DFT results

tungsten disulfide (0001) covered by strontium tungstate (101) / r²SCAN+rVV10 / work of separation: 0.318 J/m² / shortest distance across: 2.84 Å / interface dipole: -0.122 eV
WK₂O₃S in C2/m / r2SCAN / distance to the next valence band: 0.22 eV
Na2PbHgF8 in P2/m / r2SCAN / energy above hull: 20 meV/atom / cohesive energy: 3.36 eV/atom / density: 5.41 g/cm³ / formation energy with spin-orbit coupling: -2.289 eV/atom
ZrIn2 in I41/amd / r2SCAN / resistivity rise at 300 K: 0.35 % per K / resistivity at 77 K: 4.2 μΩ cm / resistivity of 8nm wire along best of three axes at 300 K: 48 μΩ cm / current weighted mean free path at 300 K: 11 nm / Drude lifetime at 300 K: 17 fs / electronic thermal conductivity by Wiedemann Franz at 300 K: 31 W/(m K)
Ni₄Co₃Fe₃ in P3m1 / PBEsol / formation energy: 0.03 eV/atom
DyCr2Si2 in I4/mmm / r2SCAN (remark: metallic, and in good metals electrons carry most of the heat) / bulk over shear modulus: 1.45 / longitudinal sound speed: 5.57 km/s / transverse sound speed: 3.34 km/s / mean sound speed: 3.69 km/s / Debye temperature: 429 K / minimum lattice thermal conductivity: 1.0 W/(m K)
Sn₂ZnLu in P4/nmm / PBEsol + spin-orbit coupling / superconducting temperature at other mu star (0.10): 1.6 K / superconducting temperature at other mu star (0.16): 0.59 K
Ru₃Ti₂As₂ in R3m, p-type carriers / HSE06 + spin-orbit coupling / highest power factor over relaxation time (with a coefficient of at least 100 microvolt per K, 300 K): 7.8 ×10¹⁰ W/(m K² s)
AgScSrTe₃ in P2₁/m / optPBE-vdW / hole mass (harmonic mean over directions): 0.311 m_e
Fe3NiN in Pm-3m, (111) surface, ending in Fe3Ni over N / r2SCAN / work function: 4.88 eV
vanadium nitride (100)/gallium selenide monolayer / r²SCAN+rVV10 / unrelaxed work of separation: 0.374 J/m² / spacing: 3.275 Å / work function of the contact: 3.809 eV / change of vacuum level on adding the sheet: 0.134 eV
La₂SiO₄Se in Pbcm, v_O center, Wyckoff position 8e (0.23, 0.58, 0.03), at the chemical potential limit most favorable to the defect / r²SCAN with HSE06 band edges / formation energy with Fermi level in mid gap: 1.06 eV
Au₄NiSc₅ in P4/mmm / r2SCAN / permittivity at 633 nm (ε1): -2.2 / permittivity at 633 nm (ε2): 6.0
Ti₂MnNiO₆ in R3 / r²SCAN+U / distance to the next valence band of its spin: 0.08 eV
VRh2 in Immm, (031) surface / r2SCAN / work function: 4.80 eV
MgAl₂S₄ (magnesium thioaluminate) in R-3m, (0001) face, terminated by S over Al, from the bulk band edges / HSE06 / surface electron affinity: 2.97 eV
Al₃CuAs₂Se₂ in P-4m2, T = 300 K / r2SCAN / median speed (heat carriers along the worst direction): 2.6 km/s / median lifetime (heat carriers along the worst direction): 89 ps
WCa₂N₃ in P-1 / r2SCAN / distance to the next valence band: 1.63 eV
Bi₂(CO₃)₃ (bismuth(III) carbonate) in I2₁3, (111) face, terminated by 3 O over 3 O and 3 O, from the bulk band edges / r2SCAN / surface electron affinity: 3.15 eV
In₄Mg₃La₂ in Cmce / r2SCAN / nearest neighbours (Mg–In): 2.89 Å / nearest neighbours (La–In): 3.45 Å
Ba3Pd3Zn2 in Cmcm / r2SCAN / states at the Fermi level: 0.42 per eV per atom
AlNaRb₂Cl₆ in Fm-3m / LDA / median energy of the optical transitions: 9.656 eV
In₃PAs₂ in P4/mmm / MACE-MPA-0 (machine-learned potential) / formation energy: 0.22 eV/atom
rock-salt gallium telluride / r2SCAN / states at the Fermi level per eV per atom of its element (Ga 4s): 0.24 / states at the Fermi level per eV per atom of its element (Ga 4p): 0.16 / states at the Fermi level per eV per atom of its element (Te 5s): 0.017 / states at the Fermi level per eV per atom of its element (Te 5p): 0.31
TiFeAsSe₂ in C2/m / r²SCAN+rVV10 / largest atomic moment: 2.95 μB / magnetisation: 0.00 T / size of the spin polarisation at Fermi level: 0.00 % / lead of parallel spins over the best other order: -67 meV per magnetic atom
WTa₂TiS₈ in P2/m / LDA / formation energy: -1.26 eV/atom
calcite-type magnesium carbonate / r2SCAN (remark: without LO-TO splitting) / highest zone-center phonon: 1458 cm-1 [observed: highest zone-centre phonon 1446 cm⁻¹ (single crystal, Raman)]
TlBiTe₂ (thallium bismuth telluride) in R-3m, neutral v_Te center, Te-rich growth conditions / r²SCAN+rVV10 / change of net moment: 0.0 μB
Ga₂CaBa₂P₄ in C2/m / r²SCAN + spin-orbit coupling (remark: The undoped crystal's own electrons and holes change the coefficient by 10 μV/K or more up to 10¹⁹ per cm³ at 600 K and up to 10²⁰ at 900 K, and the second set's often at heavier doping and lower temperature too. Those values, of which some even have their sign reversed, hang on the gap, and on giving electrons and holes the same relaxation time. r2SCAN usually makes a gap too narrow. HSE06 gives these bands a gap of 0.86 eV) / undoped Seebeck coefficient (best conducting, 300 K): -535 μV/K / undoped Seebeck coefficient (best conducting, 600 K): -341 μV/K / undoped Seebeck coefficient (best conducting, 900 K): -266 μV/K / undoped Seebeck coefficient (second, 300 K): 397 μV/K / undoped Seebeck coefficient (second, 600 K): 337 μV/K / undoped Seebeck coefficient (second, 900 K): 316 μV/K
MgCdTe2 in Pm, at 300 K / r²SCAN+rVV10 / lattice thermal conductivity (a): 1.4 W/(m K) / lattice thermal conductivity (b): 3.7 W/(m K) / lattice thermal conductivity (c): 1.6 W/(m K)
SnP2 in Cmmm / r2SCAN / permittivity at 633 nm (ε1): 3.1 / permittivity at 633 nm (ε2): 18
Sc6CoZn3 in P21/m / r2SCAN / site moments (Co): 1.35 μB